Simulation summary

- HgSe (space group Pnma), (100) in-plane biaxial strain of -2.25%: rVV10 volume 28.4 Å³ per atom [measured: unstrained HgSe (F-43m): volume = 28.07 Å³/atom (diffraction)]
- Na2PaSe6U2 (space group C2/m): r²SCAN+rVV10 volume 28.5 Å³ per atom
- Al2S3 (space group Cmc2_1): r²SCAN+rVV10 volume 19.6 Å³ per atom
- Ba2Mn2O8Sr (space group R-3m): PET-OMat-S (machine-learned potential) volume 15.7 Å³ per atom
- Ti4C2P (space group Cmcm): r2SCAN meta-GGA volume 12.4 Å³ per atom
- In4MnRh5 (space group P4/mmm): DFT (PBEsol) volume 15.7 Å³ per atom
- CdF4In2 (space group I4/mmm), (001) in-plane biaxial strain of +1.2%: r²SCAN+rVV10 volume 16.4 Å³ per atom
- Hf2Ru (space group P-3m1): r²SCAN+rVV10 volume 18.0 Å³ per atom
- Y3Zn (space group P4/mmm): DFT (PBEsol) volume 26.5 Å³ per atom
- CuInNi2 (space group I-4m2): r2SCAN meta-GGA volume 12.9 Å³ per atom
- Ag3Cl2F6U (space group C2/m): r²SCAN+U volume 19.7 Å³ per atom
- Au3Ni8Sc (space group R3m): r2SCAN meta-GGA volume 12.8 Å³ per atom
- Al3CuLa2 (space group Cm): rev-vdW-DF2 volume 22.9 Å³ per atom
- C24H12B2N4O4 (space group P-1): r²SCAN+rVV10 volume 10.5 Å³ per atom [measured: volume = 11.24 Å³/atom (173 K, diffraction)]
- Ge (space group R-3m): WC volume 19.1 Å³ per atom [measured: Ge (Fd-3m): volume = 22.63 Å³/atom (diffraction)]
- CdPbRb4SnZn (space group Cm): r2SCAN meta-GGA volume 41.3 Å³ per atom
- AlLaSi (space group I4_1md): r2SCAN meta-GGA volume 23.0 Å³ per atom
- MoN2 (space group P-6m2): r2SCAN meta-GGA volume 9.4 Å³ per atom
- S2Sr3Te (space group Immm): r²SCAN+rVV10 volume 30.5 Å³ per atom
- Au2In9Sr3 (space group Immm): r2SCAN meta-GGA volume 26.3 Å³ per atom
- In12Pd7Sr2 (space group P-6): r2SCAN meta-GGA volume 21.6 Å³ per atom
- FeO8RuSr4 (space group Cmmm): r²SCAN+U volume 13.7 Å³ per atom
- Cd5Na3 (space group I-4m2): r²SCAN+rVV10 volume 22.3 Å³ per atom
- GaInO3 II, (11-20) in-plane biaxial strain of +0.8%: PET-OMat-S (machine-learned potential) volume 12.1 Å³ per atom [measured: unstrained GaInO3 (P63/mmc): volume = 11.42 Å³/atom (diffraction)]
- AuI4K (space group P2_1/c): r²SCAN+rVV10 volume 38.5 Å³ per atom [measured: volume = 38.89 Å³/atom (diffraction)]
- CrNi7 (space group P4/mmm): r2SCAN meta-GGA volume 10.8 Å³ per atom
- Sr2SnPbSi (space group Pm): HSE12s volume 31.6 Å³ per atom
- α-ILiO3, (0001) in-plane biaxial strain of +0.8%: r2SCAN meta-GGA volume 13.5 Å³ per atom [measured: unstrained ILiO3 (P63): volume = 13.44 Å³/atom (diffraction)]
- Ce2HfO6 (space group P-3m1), uniaxially strained by -3% along [0001]: LAK volume 12.7 Å³ per atom
- O7Sn2Ta2 (space group Fd-3m): DFT (PBE) volume 14.0 Å³ per atom [measured: volume = 13.04 Å³/atom (diffraction)]
- MnOPSi (space group Pmc2_1): r2SCAN meta-GGA volume 16.2 Å³ per atom
- Ge3Ir4La2Si (space group P-4m2): r2SCAN meta-GGA volume 18.5 Å³ per atom